Crystal	Space group	Case	Method	Remark	Result	measured
RbNa(BH₄)₂	P3m1	-	r²SCAN shifted to the HSE06 gap	-	static refractive index n(0) 1.50; electronic contribution to the dielectric constant 2.26; real refractive index (589 nm) 1.52; Δn (long-wavelength limit) 0.009; birefringence at 589 nm 0.010; Abbe value 49	-
Ca₁₀(AsO₄)₆S	P3̄	-	r2SCAN	-	elastic constant C15 0.9 GPa	-
monoclinic hafnium oxide	P2₁/c	strontium–yttrium defect pair (Sr_Hf–Y_Hf)	r2SCAN	the host may rearrange around Sr_Hf–Y_Hf(-1)	(-/3-) CTL above the VBM 0.79 eV	-
CoPdPt	C2/m	-	r2SCAN	-	ρλ along the worst axis 9.51 ×10⁻¹⁶ Ω m²; spin polarization of the current 16 %	-
defect chalcopyrite zinc gallium selenide	-	holes	r²SCAN with spin–orbit coupling	-	peak τ-scaled power factor σS²/τ at 300 K under the constraint abs(S) ≥ 100 μV K⁻¹ 9.2 ×10¹⁰ W/(m K² s)	-
CsCm2Ti2NbO10	Cm	-	r2SCAN	-	me* 0.65 mₑ	-
zinc germanate (Zn₂GeO₄)	I4̄2d	-	PBEsol	-	atomic volume 12 A^3/atom	Zn2GeO4 (R-3): volume = 13.41 Å³/atom (diffraction)
InGa₅B₂Sb₈	R3m	-3% uniaxial strain along [11-20]	HISS	-	energy relative to the unstrained structure 7.458 meV/atom; tension-positive uniaxial stress -3.311 GPa	-
Ba₈PdAgAu₂	P2/m	-	r2SCAN	-	first-neighbor distance r(Ba–Pd) 3.19 Å; first-neighbor distance r(Ba–Au) 3.27 Å; first-neighbor distance r(Ba–Ag) 3.35 Å	-
Ba₂ScHO₃	I4mm	-	r2SCAN	-	Sc-site Vzz 4.29 ×10²¹ V/m²; EFG asymmetry (Sc) 0.00; magnitude of e²qQ/h at the Sc site 22.8 MHz; Sc NQR frequency ν_NQR (highest line) 4.89 MHz; H-site Vzz 0.136 ×10²¹ V/m²; EFG asymmetry (H) 0.00	-
K2SnP2O7	P21/c	-	r2SCAN	-	E above hull 0.0 meV/atom; E_coh 4.95 eV per atom; mass density 3.20 g/cc; formation enthalpy with spin-orbit coupling -2.309 eV per atom	-
Na3Bi2InS6	C2/m	-	r²SCAN shifted to the HSE06 gap	-	computed excess of the optical onset over the energy gap 0.52 eV; lowest photon energy with direct absorption coefficient α_dir ≥ 10 μm⁻¹ 3.29 eV; direct absorption coefficient at 589 nm 0.00 per μm; limiting efficiency of a 0.5-micrometre-thick solar cell based on the direct absorption spectrum 4.7 %	-
Mg₄NiO₅	Fdd2	-	r2SCAN	-	largest site-resolved magnetic moment 1.64 μ_B; energy of the lowest non-ferromagnetic order relative to the ferromagnetic state -3 meV per magnetic atom	-
NaTbSi₂O₆	P2₁/c	-	r2SCAN	-	mass density 4.15 g/cc	-
Rb2Hg2Bi	Immm	-	r²SCAN+rVV10	-	Rb-site Vzz -1.30 ×10²¹ V/m²; EFG asymmetry (Rb) 0.78; magnitude of e²qQ/h at the Rb site 4.20 MHz; Rb NQR frequency ν_NQR (highest line) 2.31 MHz; Bi-site Vzz -50.0 ×10²¹ V/m²; EFG asymmetry (Bi) 0.49	-
YHg	Pm3̄m	-	r2SCAN	-	mean on-site interatomic force constant (IFC) for Y 73 N/m; mean on-site interatomic force constant (IFC) for Hg 40 N/m	-